Simulation summary

1. Cl6 Tl2 U1 (space group P2₁/c, no. 14): r2SCAN+U hole effective mass at 4° from the normal to the ab plane 18 m0, hole effective mass along the b axis 25 m0, hole effective mass at 4 degrees from the crystallographic a direction 45 m0
2. Ti5Sb (space group P-62m): r2SCAN Sb-site Vzz -6.64 ×10²¹ V/m², electric field gradient asymmetry η at the antimony nucleus 0.00, magnitude of the Sb quadrupole coupling constant 87.2 MHz, max. NQR freq. (Sb) 26.2 MHz
3. Hf4NiPt (space group I422): r2SCAN density of electronic states at εF 0.75 per eV per atom
4. In3 Rh1 (space group Cmcm, no. 63): r2SCAN real part of the dielectric constant at a wavelength of 633 nm 2.4, imaginary part of the dielectric constant at a wavelength of 633 nm 21
5. Al3 Ge2 Mn3 Si1 (space group Amm2, no. 38): HSE06 volume per atom 12.3 A^3/atom
6. Pb5 Pt6 Sn1 (space group R32, no. 155): PBEsol formation enthalpy -0.28 eV per atom
7. KBH4 (space group P42/nmc): SCAN a-axis length 4.650 Å, lattice parameter c 6.518 Å; vs experiment: a = 4.684, c = 6.571 Å (diffraction)
8. orthorhombic MgSiN2 (space group Pna21), Mn substituting for Si, 1 in 8: DSH calculated largest energy gap near the Fermi level 3.267 eV, calculated ε(lowest unoccupied) − ε(highest occupied) 3.267 eV, total magnetization of the cell 3 μ_B, maximum atom-resolved spin moment 3.086 μ_B; vs experiment: undoped MgSiN2 (wurtzite-type superstructure, orthorhombic, Pna21): band gap = 5.6 eV (powder, X-ray absorption and emission spectroscopy)